First-principles data

Calculations on Rb3(AsF6)Cl2 (space group C2/m) with HSE06 hybrid DFT yield a calculated band gap of 5.0 eV.
With HSE06 hybrid DFT, we obtain for ordered InP<sub>0.75</sub>As<sub>0.25</sub> (space group R-3m) a calculated band gap of 0.0 eV.
Calculations on the (100) surface of SrPtGa<sub>3</sub> (space group I4mm) (6.5 Å thin film) with HSE06 hybrid DFT yield a calculated band gap of 0.0 eV.
Calculations on CdGe2Br6 (space group C2/m) (on the lattice of PbGe2Br6) with HSE06 hybrid DFT yield a calculated band gap of 3.3 eV.
Calculations on RbYBe<sub>2</sub>Br<sub>8</sub> (space group R-3) with r²SCAN+rVV10 yield a calculated band gap of 3.5 eV.
Calculations on NbV<sub>3</sub>Cr<sub>2</sub>Co<sub>2</sub> (space group I4mm) with r2SCAN meta-GGA (remark: doubtful) yield a calculated band gap of 0.0 eV.
Calculations on WVS₃Se (space group P3m1, trigonal) with r²SCAN+D3(BJ)+SOC yield a calculated band gap of 0.0 eV.
In experiments on Gd2O2Se (P-3m1), the band gap is 3.6 eV (powder). With HSE06 hybrid DFT, we obtain for Gd2O2Se (space group P63/mmc) a calculated band gap of 3.1 eV.
With HSE06 hybrid DFT, we obtain for Tl2MoO4 (space group C2) a calculated band gap of 4.1 eV.
Calculations on AgZnF<sub>6</sub> (space group P-31c) with HSE06 hybrid DFT yield a calculated band gap of 1.6 eV.
With r²SCAN+rVV10, we obtain for CsPaAs2 (space group R-3m) a calculated band gap of 1.3 eV.
With r2SCAN meta-GGA, we obtain for Al<sub>4</sub>NP<sub>2</sub>As (space group Pmm2) a calculated band gap of 1.2 eV.
Calculations on dimorphite (tetraarsenic trisulfide) with vdW-DF3-opt2 yield a calculated band gap of 1.7 eV.
Calculations on Ca<sub>2</sub>ScIrO<sub>6</sub> (space group P2<sub>1</sub>/c) with HSE06 hybrid DFT yield a calculated band gap of 0.6 eV.
With HSE06 hybrid DFT, we obtain for the (010) surface of osmium ditelluride (space group Pnnm) (12.8 Å thin film) a calculated band gap of 0.3 eV.
With HSE06 hybrid DFT, we obtain for Ba<sub>2</sub>LaCu<sub>4</sub>O<sub>8</sub> (space group Cmmm) a calculated band gap of 0.0 eV.
Calculations on In<sub>2</sub>RuI<sub>8</sub> (space group C2/m) with HSE06 hybrid DFT yield a calculated band gap of 2.0 eV.